Calculated properties

Task: estimate the r2SCAN meta-GGA result for schreibersite (NiFe₂P).
Answer: atomic volume 11.3 Å³ per atom

Q: What does r2SCAN+rVV10 give for AuFrPo₂ in P4/mbm, tetragonal?
A: The atomic volume is 41.2 Å³ per atom.

Q: What does PET-OMat-S (machine-learned potential) give for rhombohedral Sb in R-3m?
A: The atomic volume is 32.0 Å³ per atom.
Experiment gives Sb (R-3m) a volume of 30.20 Å³/atom (diffraction).

Task: estimate the HSE06 hybrid DFT result for WHf₁₅Zn₁₆O₄₈ in R3, rhombohedral.
Answer: atomic volume 11.6 Å³ per atom

Task: estimate the r2SCANh result for GaLiSSe in I2₁2₁2₁, orthorhombic (-3% biaxial strain in the (010) plane).
Answer: atomic volume 20.8 Å³ per atom

Q: What does HSE06 hybrid DFT give for Ba2Ca2Cd2AsPBi2 in Cm?
A: The atomic volume is 31.3 Å³ per atom.

Task: estimate the DFT-LDA result for Zn4HgSeTe4 in I4mm.
Answer: atomic volume 23.9 Å³ per atom

Task: estimate the r2SCAN+rVV10 result for C26H34I2N6Ni in P-1.
Answer: atomic volume 9.9 Å³ per atom

Q: What does r2SCAN meta-GGA give for Ta₂₆Ge in Im3̄m, cubic (no spin)?
A: The atomic volume is 18.0 Å³ per atom.

Task: estimate the r2SCAN meta-GGA result for GaIr₃ in Imm2, orthorhombic.
Answer: atomic volume 14.2 Å³ per atom

Q: What does r2SCAN+U give for InMnAc₂O₆ in C2/m, monoclinic?
A: The atomic volume is 13.8 Å³ per atom.

Q: What does r2SCAN meta-GGA give for MgSbAs in Pna2₁, orthorhombic?
A: The atomic volume is 31.0 Å³ per atom.